When Ag3V(SO4)3 (P-1) is calculated with r²SCAN, the mean atomic volume is 12.8 Å^3/atom.
We ran LDA on Li1 Ni3 (I4/mmm, no. 139) and found that its magnetic moment is 0.33 μB/atom.
We ran r²SCAN on Ir1 Ti4 Zn1 (C2/m, no. 12) and found that its bulk resistivity times mean free path along the axis where the product is largest is 33.1 ×10⁻¹⁶ Ω m².
We ran r²SCAN on Ge1 Ir1 O6 Sr1 (P-31c, no. 163) and found that its Curie–Weiss temperature is -292 K.
When LiTl2EuCl6 (P21/c) is calculated with r²SCAN+rVV10, the E_above_hull is 52 meV per atom, the cohesive energy is 3.52 eV atom⁻¹, the D_calc is 4.87 g cm⁻³ and the E_form (SOC) is -1.830 eV atom⁻¹.
When Cs3 O6 Pa1 Sr2 (C2/m, no. 12) is calculated with r²SCAN shifted to the HSE06 gap, the energy at which direct absorption first reaches 1 per micrometre is 4.66 eV, the calculated absorption onset energy minus bandgap is 0.40 eV, the energy at which direct absorption first reaches 10 per micrometre is 5.63 eV, the direct optical absorption coefficient α at λ = 589 nm is 0.00 per μm and the ideal PCE at 0.5 μm absorber thickness (direct transitions only) is 0.0 %.
We ran r²SCAN on the (110) Pt1 Sn1 Te1 surface (P2_13, no. 198) (a half layer of Sn termination above Pt2SnTe) and found that its mean in-plane tensile surface stress is -0.1 N/m.
We ran r²SCAN on URu3B2 (P6/mmm) and found that its B 2p electron count per atom (filled states) is 2.3 and its centre of gravity of the occupied B 2p states with respect to the Fermi energy is -4.07 eV.
When Ca1 Cs1 F1 H2 (P4/mmm, no. 123) is calculated with PBEsol, the lowest optical-branch frequency at the BZ center (negative for an imaginary mode) is 90.49 cm-1, the average high-frequency dielectric constant is 3.208, the directionally averaged long-wavelength refractive index is 1.791 and the extraordinary minus ordinary refractive index is -0.008.
We ran r²SCAN on Ga2 In1 Pd8 (C2/m, no. 12) and found that its Ga quadrupolar coupling constant CQ (absolute value) is 16.1 MHz and its max. NQR freq. (Ga) is 8.72 MHz.
We ran r²SCAN on Cd1 P1 Sb1 (C2, no. 5) and found that its powder d_eff is 42.7 pm/V, its maximum SHG coefficient d for parallel pump and harmonic polarizations is 67.4 pm/V and its Miller δ is 0.013 pm/V.
We ran r²SCAN+U on Ba1 Mn3 O12 P3 (Imma, no. 74) (at 600 kelvin) and found that its κ_lat is 1.8 W/(m·K), its phonon thermal conductivity of the isotopically pure crystal is 1.8 W/(m·K), its κL at 100 nm grain size is 1.6 W/(m·K), its phonon thermal diffusivity is 0.64 mm²/s, its CV is 2.83 MJ/(m³ K) and its heat-capacity-weighted phonon–phonon linewidth in per cent of frequency is 4.1.
When Sb2Te3(0001) [R-3m]/Mg4Ta2O9(0001) [P-3c1] is calculated with r²SCAN+rVV10, the ideal work of separation is 0.368 J/m2, the shortest interatomic distance across the interface is 3.05 angstrom and the interface dipole (ID) is -0.0901 eV.
When Ba2 O5 Tl1 Y1 (Cmc2_1, no. 36) is calculated with r²SCAN, the electron mass parallel to the b-axis is 0.37 mₑ, the electron effective mass me* along the a direction is 0.41 mₑ and the me*[001] is 0.45 mₑ.
We ran PBE+D3 on LaNi12B6 (Cmc21) and found that its mean atomic volume is 10.1 Å^3/atom. When LaNi12B6 (Cmc21) is measured, the volume is 10.37 Å³/atom (diffraction).
When Al4 Pt1 Rh3 (Pmmm, no. 47) is calculated with HSE12, the lowest optical-branch frequency at the BZ center (negative for an imaginary mode) is 98.72 cm-1.